[hybrid DFT (HSE06)] Be3ZnSe4 (space group P-43m), B atom occupying a Zn lattice site, 1 in 8: theoretical maximum gap around the Fermi energy = 3.358 eV, theoretical E_LUMO − E_HOMO = 0.000 eV
[hybrid DFT (HSE06)] KLaSiSe4 (space group P21), neutral missing Se atom (site 1 of 4), 28-atom cell: theoretical maximum gap around the Fermi energy = 2.603 eV, theoretical E_LUMO − E_HOMO = 2.603 eV
[DFT (LDA)] Bi2TeO5 (space group Aem2), Zr substituting for Bi (3-fold site), 1 in 8: theoretical maximum gap around the Fermi energy = 2.092 eV, theoretical E_LUMO − E_HOMO = 0.000 eV; vs measured: undoped Bi2TeO5 (Aem2): band gap 3.21 eV
[HLE17] ordered ZnS0.5Se0.5 (space group Pm): theoretical maximum gap around the Fermi energy = 2.621 eV, theoretical E_LUMO − E_HOMO = 2.621 eV
[evGW0@r²SCAN] TlFeF6 (space group R-3): theoretical maximum gap around the Fermi energy = 5.083 eV, theoretical E_LUMO − E_HOMO = 5.083 eV
[DFT (r2SCAN)] Ba3Sb2P (space group P-62m), neutral P vacancy, 36-atom cell (remark: doubtful: the moment doesn't fit the electron count, so bands are partly filled on this k-mesh): theoretical maximum gap around the Fermi energy = 0.399 eV, theoretical E_LUMO − E_HOMO = 0.000 eV
[hybrid DFT (HSE06)] ordered Mg0.5Cd0.5Te (space group R3m), Ga atom occupying a Mg lattice site (site 1 of 2), 1 in 8 (remark: doubtful): theoretical maximum gap around the Fermi energy = 0.920 eV, total spin magnetic moment of the cell = 0.500 Bohr magnetons, maximum atom-resolved spin moment = 0.130 Bohr magnetons
[mBEEF] 2H delafossite YCuO2: theoretical maximum gap around the Fermi energy = 3.113 eV, theoretical E_LUMO − E_HOMO = 3.113 eV; vs measured: YCuO2 (phase not stated): optical gap 3.5 eV